[hybrid DFT (HSE06)] famatinite Cu3S4Sb, In_{Sb}, 1 out of 4: near-Fermi-level density of states (DOS, window half-width ≈ 0.4 eV) = 0.301 states/eV per atom
[GLLB-SC] double perovskite Ca3O6W, (100) biaxial strain, ε = +1%: calculated band gap = 5.6 eV [experiment: unstrained Ca3O6W (P21/c): band gap 3.6 eV (powder, diffuse reflectance)]
[AM05] A15 AuV3: near-Fermi-level density of states (DOS, window half-width ≈ 0.2 eV) = 1.784 states/eV per atom
[r2SCAN+rVV10] Br6InRb2Tl3 (C2/m, No. 12): effective mass of electrons = 0.45 mₑ
[r2SCAN+rVV10 with HSE06 band edges] monoclinic Cu2SiSe3(010) contacted by rhombohedral Sb(01-15) (remark: this method failed a lab check: a barrier's change between two metals on one substrate): Schottky barrier height for electrons = 0.77 eV, Schottky barrier height for holes = 0.64 eV
[DFT (r2SCAN)] rutile O2V, (1 1 0) slab, top layer O, then V2O2: surface relaxation Δz of the outer O atoms (relative to the slab center, outward positive) = 0.10 angstrom
[DFT (r2SCAN)] Al4CoSi2Y2 (I4/mmm, No. 139): stiffness coefficient c11 = 215 GPa, stiffness coefficient c12 = 51.3 GPa, stiffness coefficient c13 = 41.0 GPa, stiffness coefficient c33 = 221 GPa, stiffness coefficient c44 = 66.9 GPa, stiffness coefficient c66 = 78.2 GPa
[HSE06 + spin-orbit coupling] Ba3O9Sc2Te (P63mc, No. 186), holes: Seebeck coefficient α for a doping density of 1e+18/cm³ at 900 K = 825 uV/K, Seebeck coefficient α for a doping density of 1e+19/cm³ at 900 K = 627 uV/K, Seebeck coefficient α for a doping density of 1e+20/cm³ at 900 K = 430 uV/K, Seebeck coefficient α for a doping density of 1e+21/cm³ at 900 K = 240 uV/K
[r2SCAN+rVV10] BaMgSb2Sn (Cmc21, No. 36), at T = 300 K (remark: metallic, and in good metals electrons carry most of the heat; the lattice part leaves out scattering by electrons, so may be too high): intragranular κ_lat along the a axis (grain size 100 nm) = 1.2 W/(m K), lattice thermal conductivity along the b axis within a single 100 nm grain = 0.85 W/(m K), lattice thermal conductivity along the c axis within a single 100 nm grain = 0.69 W/(m K)
[MS0] Mg2Ni3W (P4/mmm, No. 123): calculated band gap = 0.0 eV
[r2SCAN with HSE06 band edges] MgSSeZn (R3m, No. 160), Li_{Zn} (remark: further charges may be stable): (0/-) charge transition level above the VBM = 0.60 eV, (0/-) charge transition level below the CBM = 2.42 eV
[DFT (r2SCAN)] AlGaLaPt2 (I-4m2, No. 119): density of states at the Fermi energy including spin-orbit interaction = 0.59 per eV per atom
[DFT (r2SCAN)] As4HfNi2Pd2TiZr (Pm, No. 6): Ni–As nearest-neighbor distance = 2.36 angstrom, Pd–As nearest-neighbor distance = 2.48 angstrom, Ti–As nearest-neighbor distance = 2.50 angstrom, Hf–As nearest-neighbor distance = 2.70 angstrom, Zr–As nearest-neighbor distance = 2.72 angstrom
[DFT (r2SCAN)] Ag4ZnAl2 (R-3m): average Bader charge of Ag = -0.70 e, average Bader charge of Zn = 0.27 e, average Bader charge of Al = 1.27 e
[DFT (r2SCAN)] C4N4PtRb2 (Imma, No. 74): dimensionless Fröhlich coupling strength for electrons = 4.91, electron-polaron binding energy E_b = 87 meV, average LO phonon energy = 17 meV
[hybrid DFT (HSE06)] Mo2NbV (P4/mmm, No. 123): lowest ω_opt(Γ) (< 0 if imaginary) = 199.2 cm-1
[r2SCAN+rVV10] C8H12Br2Se (C2/c, No. 15): stiffness coefficient c46 = 0.9 GPa
[r2SCAN with HSE06 band edges] kyanite (Al2SiO5) (P-1), Cl on O's site, site 2i at 0.32 0.12 0.32, in the growth that favours it most (remark: further charges may be stable): ΔH_f (E_F = E_VBM + E_g/2) = 2.79 eV
[SG4] BaSrTe2 (R-3m, No. 166), -1.5% [11-20] uniaxial strain: lowest ω_opt(Γ) (< 0 if imaginary) = 81.16 cm-1
[r2SCAN+rVV10] BiPu3Rb3S8 (R-3m, No. 166): atomic volume = 30 Å³ per atom
[DFT (r2SCAN)] Mg3Pt3Sc (Cmmm, No. 65): mean Bader atomic volume of scandium = 11.6 Å3, mean Bader atomic volume of magnesium = 6.7 Å3, mean Bader atomic volume of platinum = 31.9 Å3
[DFT (r2SCAN)] film of TlV on a-HfO2 (remark: a learned potential made the glass; this method failed a lab check: effective work function on HfO₂): effective work function = 3.920 eV
[hybrid DFT (HSE06)] NiO8P2Sr (C2/m, No. 12): calculated minimum direct band gap = 2.38 eV, calculated band gap including spin-orbit coupling = 2.10 eV
[DFT (r2SCAN)] GeSb6Zr10 (P-31m, No. 162): atomic volume = 22 Å³ per atom
[r2SCAN+U] MgZrV2O6 (P1): bulk modulus = 187 GPa
[r2SCAN shifted to the HSE06 gap + spin-orbit coupling] Na2Pb3ThSe6 (C2/m): calculated offset of the absorption onset above the band gap = 0.18 eV, lowest photon energy with direct absorption coefficient α_dir ≥ 10 μm⁻¹ = 2.51 eV, optical absorption coefficient for vertical transitions at a wavelength of 589 nm = 1.2 per μm, theoretical maximum power conversion efficiency of a 0.5 μm thick solar cell from direct absorption = 21.0 %
[hybrid DFT (HSE06)] Bi2Na5Nd3O10 (P-1, No. 2) (remark: 4f levels left out): calculated minimum direct band gap = 3.70 eV, calculated band gap including spin-orbit coupling = 3.32 eV
[DFT (r2SCAN)] AsC2Hf4Sb (P-6m2, No. 187): interband ε_2 at 3 eV = 11, interband ε_2 at 5 eV = 11
[DFT (r2SCAN)] Fe3Ir4W2 (C2/m, No. 12): absolute value of the spin moment μ_S at the W site (SOC included) = 0.25 μB, absolute value of the spin moment μ_S at the Fe site (SOC included) = 2.87 μB, absolute value of the spin moment μ_S at the Ir site (SOC included) = 0.13 μB, net μ_spin (SOC) = 8.19 μB per formula unit
[r2SCAN+U shifted to the HSE06 gap] Li2Mn2NiO8Ti (C2/m, No. 12): refractive index n for 589 nm light polarised normal to (001) = 2.24, real part of the refractive index for E ∥ a at 589 nm = 2.37, real part of the refractive index for E ∥ b at 589 nm = 2.41
[DFT (r2SCAN)] Mg6PdRh5 (Cmmm, No. 65): shear modulus = 63.8 GPa, elastic modulus = 163 GPa, Poisson's ratio = 0.28, mass density = 7.14 g/cc, hydrostatic bulk modulus = 124 GPa, A^U = 0.26
[r2SCAN + spin-orbit coupling] Cs2O4U (I4/mmm, No. 139): 900 K conductivity-to-relaxation-time ratio (undoped) = 0.00082 ×10¹⁸ per Ω m s